Calculated properties

* LaIrP in I41md: PBEsol with spin–orbit coupling λ 0.90, percentage of the electron-phonon coupling constant λ from the three lowest branches 29 %, Tc 6.8 K, anisotropic Tc 7.0 K, Tc (McMillan) 7.2 K, Allen–Dynes Tc 7.6 K; vs measured: electron–phonon coupling constant = 0.67 (by McMillan's formula, review quoting the group's 2014 measurements), superconducting temperature = 5.3 K